Task: estimate the PBEsol result for Ga3P2As (P63mc).
Answer: formation enthalpy -0.36 eV atom⁻¹

Task: estimate the r2SCAN+U result for monoclinic BaMn₂Ru₄O₁₁ (C2/c).
Answer: DOS at the Fermi level 0.29 per eV per atom

Task: estimate the r²SCAN result for La2CuAu3Si4 (P-4m2).
Answer: unscreened plasma frequency 4.22 eV, root mean square (RMS) electron velocity on the Fermi surface 6.01 ×10⁵ m/s, λ × ρ0 18.7 ×10⁻¹⁶ Ω m², minimum unscreened plasma frequency 2.87 eV, largest principal plasma frequency 4.75 eV and ρ × λ (best axis) 15.2 ×10⁻¹⁶ Ω m²

Q: What does r²SCAN give for orthorhombic CuAu (Pmma)?
A: The mean imaginary part of the interband dielectric function from 800 to 2500 nm is 18.

Q: What does r²SCAN give for Hf2FeAl (P4/mmm)?
A: The imaginary part of the dielectric constant due to interband transitions at 0.5 eV is 41, the imaginary part of the dielectric constant due to interband transitions at 0.75 eV is 45, the imaginary part of the dielectric constant due to interband transitions at 1 eV is 27, the imaginary part of the dielectric constant due to interband transitions at 1.25 eV is 23, the imaginary part of the dielectric constant due to interband transitions at 1.5 eV is 21 and the imaginary part of the dielectric constant due to interband transitions at 2 eV is 25.

Task: estimate the r2SCAN+U result for orthorhombic CuMg₁₄VO₁₆ (Pmmm).
Answer: EFG Vzz (Cu) 8.35 ×10²¹ V/m², Cu-site field-gradient asymmetry parameter 0.56, magnitude of e²qQ/h at the Cu site 44.4 MHz, maximum copper nuclear quadrupole resonance (NQR) frequency 23.3 MHz, EFG Vzz (V) 5.62 ×10²¹ V/m² and V-site field-gradient asymmetry parameter 0.46

Task: estimate the r²SCAN result for tetragonal RhPdCu (P4/nmm).
Answer: resistivity–mean free path product along the worst axis 10.6 ×10⁻¹⁶ Ω m²

Task: estimate the r2SCAN+U result for monoclinic Cs₂SrCo₃F₁₂ (C2/m).
Answer: hole effective mass at 17° from the c* axis 23 m_e

Q: What does r²SCAN give for orthorhombic Ni₅Pt₆Ga (Immm)?
A: The EFG Vzz (Ga) is -2.34 ×10²¹ V/m², the Ga-site field-gradient asymmetry parameter is 0.29, the magnitude of e²qQ/h at the Ga site is 9.69 MHz and the maximum gallium nuclear quadrupole resonance (NQR) frequency is 4.91 MHz.

Task: estimate the r2SCAN+U+rVV10 result for orthorhombic KMnBr₃ (Pnma).
Answer: u_rms(K) along a at 298 K 0.177 Å, K rms displacement from equilibrium along b, ⟨u_b²⟩^(1/2), at 298 K 0.145 Å, r.m.s. amplitude of thermal vibration of K along the c-axis at T = 298 K 0.158 Å, u_rms(Mn) along a at 298 K 0.140 Å, Mn rms displacement from equilibrium along b, ⟨u_b²⟩^(1/2), at 298 K 0.122 Å and r.m.s. amplitude of thermal vibration of Mn along the c-axis at T = 298 K 0.133 Å

Task: estimate the r²SCAN result for orthorhombic Sc₃Zr₃Al₂ (Pmmm).
Answer: mean atoms-in-molecules (AIM) basin volume for Sc 13.8 Å3, mean atoms-in-molecules (AIM) basin volume for Zr 23.4 Å3 and mean atoms-in-molecules (AIM) basin volume for Al 28.9 Å3

Task: estimate the PBEsol result for rhombohedral MgHg₄SeTe₄ (R3m).
Answer: isotropic shear modulus μ (Hill approximation) 13.35 GPa, VRH Young's modulus 36.20 GPa, elastic stiffness c11 64.39 GPa, elastic stiffness c12 33.64 GPa, elastic stiffness c13 28.64 GPa and elastic stiffness c33 66.91 GPa

Task: estimate the r2SCAN + SOC result for holes in TeSe3O (P1) (remark: The undoped crystal's own electrons and holes change the coefficient by 10 μV/K or more up to 10¹⁸ per cm³ at 900 K, and the second set's often at heavier doping and lower temperature too. Those values hang on the gap, and on giving electrons and holes the same relaxation time. r2SCAN usually makes a gap too narrow. HSE06 gives these bands a gap of 1.70 eV).
Answer: Seebeck coefficient (1e+18 cm⁻³ doping, 900 K) 659 μV/K, Seebeck coefficient (1e+19 cm⁻³ doping, 900 K) 474 μV/K, Seebeck coefficient (1e+20 cm⁻³ doping, 900 K) 280 μV/K and Seebeck coefficient (1e+21 cm⁻³ doping, 900 K) 109 μV/K

Task: estimate the r²SCAN result for tetragonal Ti₅ZnBi₂ (I4/mcm).
Answer: calculated energy band gap 0.00 eV

Q: What does r²SCAN give for monoclinic NiTi (P2₁/m) (under uniaxial strain of -2% in the [100] direction)?
A: The mean atomic volume is 13.4 Å^3/atom.
Experimentally, unstrained NiTi (P21/m) has a volume of 13.70 Å³/atom (diffraction).

Q: What does r²SCAN give for tetragonal Sc₃ZrPt₄ (I4/mmm)?
A: The unscreened plasma frequency is 6.23 eV, the root mean square (RMS) electron velocity on the Fermi surface is 6.16 ×10⁵ m/s, the λ × ρ0 is 8.15 ×10⁻¹⁶ Ω m², the minimum unscreened plasma frequency is 5.95 eV, the largest principal plasma frequency is 6.37 eV and the ρ × λ (best axis) is 7.94 ×10⁻¹⁶ Ω m².

Task: estimate the r²SCAN result for cubic La₄RuIn (F4̄3m).
Answer: stiffness matrix element C11 74.6 GPa, stiffness matrix element C12 39.7 GPa and stiffness matrix element C44 18.9 GPa

Q: What does r2SCAN+rVV10 shifted to the HSE06 gap give for monoclinic SiICl₂ (C2/m)?
A: The lowest photon energy with direct absorption coefficient α_dir ≥ 1 μm⁻¹ is 4.73 eV, the calculated absorption onset relative to the band gap is 0.17 eV, the direct optical absorption coefficient α at λ = 589 nm is 0.00 per μm and the ideal PCE at 0.5 μm absorber thickness (direct transitions only) is 0.0 %.

Task: estimate the r2SCAN with HSE06 band edges result for antisite W on the Ca sublattice in tetragonal Sr₂CaWO₆ (I4/m) (remark: further charges may be stable; The perfect crystal gains by a distortion that a defect or a carrier set off in another calculation, so it is probably unstable at 0 K, and these numbers are for the undistorted form).
Answer: no. of unpaired e⁻ (charge +5) 1, no. of unpaired e⁻ (charge +4) 0.00 and no. of unpaired e⁻ (charge +3) 1

Q: What does r²SCAN give for tetragonal V₈WGe (I4₁/a)?
A: The magnetic moment is 0.00 μB/atom.

Task: estimate the HISS result for orthorhombic Mn₄Pt₂CuAg (C222) (under biaxial strain of +3% in the (001) plane, other dimensions fixed).
Answer: electronic density of states near the Fermi level (within about 0.2 eV) 0.287 states/eV per atom, spin polarisation near the Fermi level -1.56 % and max. atomic spin moment ms 4.490 μ_B

Q: What does N12 give for tetragonal Sc₂VNi₉ (P4/mmm)?
A: The electronic density of states near the Fermi level (within about 0.4 eV) is 0.665 states/eV per atom.

Q: What does r2SCAN and r2SCAN+rVV10 give for NaGaCl4 (P212121) (remark: signs depend on the cell's orientation)?
A: The purely electronic Pockels coefficient r41 is -0.09 pm/V, the purely electronic Pockels coefficient r63 is -0.09 pm/V and the purely electronic Pockels coefficient r52 is -0.09 pm/V.

Task: estimate the r²SCAN result for Sc2NiPt (P4/mmm).
Answer: unscreened plasma frequency 6.41 eV, root mean square (RMS) electron velocity on the Fermi surface 6.53 ×10⁵ m/s, λ × ρ0 7.95 ×10⁻¹⁶ Ω m², minimum unscreened plasma frequency 6.26 eV, largest principal plasma frequency 6.70 eV and ρ × λ (best axis) 7.58 ×10⁻¹⁶ Ω m²